Computed values

According to r2SCAN meta-GGA, Zn2In2F7 (C2/m) has a bulk modulus of 65 GPa.

At the r2SCAN+rVV10 level, alpha-ZrNCl (Pmmn) shows a bulk modulus of 45 GPa.

At the r2SCAN meta-GGA level, Mg2RhAl3 (P63/mmc) shows a bulk modulus of 99 GPa.

At the DFT-LDA level, C15 Cr2Nb shows a bulk modulus of 260 GPa. In the lab, it shows a bulk modulus of 229.4 GPa (experiment quoted from Chu et al. 1995).

At the r2SCAN+rVV10 level, K2TcI6 (potassium hexaiodotechnetate) (P21/c) shows a bulk modulus of 14 GPa.

At the r2SCAN+rVV10 level, Sr5Sn2As6 (Pbam) shows a bulk modulus of 45 GPa.

According to r2SCAN+U, Nd4V5Si4O22 (P-1) has a bulk modulus of 167 GPa.

According to r2SCAN meta-GGA, Li5Pd4Pt (P4/m) has a bulk modulus of 88 GPa.

At the r2SCAN meta-GGA level, InZr4C2S (P-6m2) shows a bulk modulus of 144 GPa.

At the DFT (PBEsol) level, Zn7Al (Fm-3m) shows a bulk modulus of 87 GPa.

According to r2SCAN meta-GGA, MgWO4 (magnesium wolframate) (C2/m) has a bulk modulus of 94 GPa. Experimentally, MgWO4 (wolframite, P2/c) has a bulk modulus of 160 GPa (powder, high-pressure x-ray diffraction).

According to HSE06+D3, Ru3Ba4O10 (Cmce) has a bulk modulus of 118 GPa. In the lab, Ru3Ba4O10 (Cmce) shows a bulk modulus of 113.3 GPa (X-ray diffraction to 5.4 GPa).

According to PET-OMAD-S (machine-learned potential), Al3In3As2Sb4 (P3m1) (on the lattice of Ga3Al3As2Sb4) has a bulk modulus of 77 GPa.

According to PET-MAD-S 1.6 (machine-learned potential), WMoZrO8 (Cc) has a bulk modulus of 94 GPa.

According to r2SCAN+U, Fe2YO4 (P-1) has a bulk modulus of 158 GPa.

At the r2SCAN+rVV10 level, Cd14SnTe16 (I-42m) shows a bulk modulus of 35 GPa.

According to r2SCAN meta-GGA, Ga5PtSc3 (P-62m) has a bulk modulus of 110 GPa.

According to MACE-MPA-0 (machine-learned potential), Co2Cu3Mo (P-6m2) has a bulk modulus of 175 GPa.

At the r2SCAN meta-GGA level, ordered Hf0.5Zr4.5In (P4/mmm) shows a bulk modulus of 98 GPa.

At the r2SCAN meta-GGA level, ReMn3N4 (P-43m) shows a bulk modulus of 125 GPa.

According to r2SCAN meta-GGA, In4Ag3MgBa2 (P-4m2) has a bulk modulus of 45 GPa.

At the PET-OMAD-S (machine-learned potential) level, Al3AsSb2 (P-4m2) shows a bulk modulus of 55 GPa.

At the r2SCAN meta-GGA level, TiTaFeNi (F-43m) (remark: doubtful) shows a bulk modulus of 179 GPa.

According to r2SCAN+rVV10, Ag2BeSnTe4 (I-42m) has a bulk modulus of 48 GPa.

According to r2SCAN meta-GGA, MoWC (P21/c) has a bulk modulus of 329 GPa.

At the MACE-MPA-0 (machine-learned potential) level, CoPtNi2 (P4/mmm) shows a bulk modulus of 213 GPa.

According to r2SCAN meta-GGA, FeRuRh6 (P4/mmm) has a bulk modulus of 268 GPa.

At the r2SCAN meta-GGA level, CuCaRbH4 (P21/m) shows a bulk modulus of 24 GPa.

At the PET-OMat-S (machine-learned potential) level, CuMgP (P-62m) shows a bulk modulus of 95 GPa.

At the r2SCAN meta-GGA level, Y3Ca4S8 (C2/m) shows a bulk modulus of 68 GPa.

According to MACE-MPA-0 (machine-learned potential), Pt6HfY (Amm2) has a bulk modulus of 217 GPa.

At the r2SCAN+U level, Sr2Cr2O7 (C2/m) shows a bulk modulus of 66 GPa.